We ran r2SCAN on Mn15Cr2Zr2 (No. 8) and found that its calculated E_gap is 0.0 eV.

When CoHf4Zr (No. 123) (-1.2% uniaxial strain along [001]) is calculated with HSE06, the calculated E_gap is 0.0 eV.

We ran HSE06 on HfMnN2 (No. 186) and found that its calculated E_gap is 2.4 eV.

We ran r2SCAN+rVV10 on C13H15NO4Zn (No. 2) and found that its calculated E_gap is 2.4 eV.

When TiLaF7 (No. 14) is calculated with HSE06, the calculated E_gap is 6.7 eV.

When a random substitutional alloy of Si1−xGex (x = 0.255) (No. 227) is calculated with HSE06, the calculated E_gap is 1.1 eV.

When Ba2MnGaTe5 (Cmc21) is calculated with HSE06, the calculated E_gap is 0.0 eV.

We ran HSE06 on ordered LaIn0.5Ga0.5O3 (No. 14) and found that its calculated E_gap is 4.9 eV.

When InGaSbP (P4/nmm) is calculated with r2SCAN+SOC, the calculated E_gap is 0.0 eV.

When ZnBaO2 (No. 33) is calculated with HSE06, the calculated E_gap is 3.8 eV.

When Sn2Al3F17 (No. 15) is calculated with HSE06, the calculated E_gap is 6.5 eV.

We ran HSE06 on Li4P2O7 (No. 2) and found that its calculated E_gap is 7.7 eV.

When 1T-HfS2 (P-3m1) is calculated with HSE06, the calculated E_gap is 1.9 eV. In the lab, it shows a band gap of 2.06 eV (an indirect gap, at 20 K, by optical transmittance and thermoreflectance, on a single crystal).

When Al2Si2AsP (Cm) is calculated with evGW0@r2SCAN, the calculated E_gap is 1.7 eV.

We ran HSEsol on CuIr2Pt (No. 123) and found that its calculated E_gap is 0.0 eV.

When Al7Sb5As2 (No. 160) (+2% biaxial strain in the (0001) plane, other dimensions held) is calculated with TASK, the calculated E_gap is 1.5 eV.

We ran HSE06+D3 on α-quartz GeO2 (No. 152) and found that its calculated E_gap is 5.6 eV. Experimentally, GeO2 (P3121) has a band gap of 6.6 eV (hexagonal, quartz type).

We ran HSE06 on InIrGe (No. 62) and found that its calculated E_gap is 0.0 eV.

We ran HSE06 on Tm4Ba3O9 (No. 155) (remark: 4f levels left out) and found that its calculated E_gap is 4.8 eV.

When CaC2 (No. 2) is calculated with DD-r2SCANH, the calculated E_gap is 1.4 eV.

We ran OFR2 on Au5CaGe2 (No. 71) and found that its calculated E_gap is 0.0 eV.

When SnRa2 (No. 225) is calculated with HSE06, the calculated E_gap is 0.2 eV.

We ran r2SCAN on Al28Cr8Y3 (No. 12) and found that its calculated E_gap is 0.0 eV.

When Zn3AsBr3 (No. 6) is calculated with HSE06, the calculated E_gap is 2.2 eV.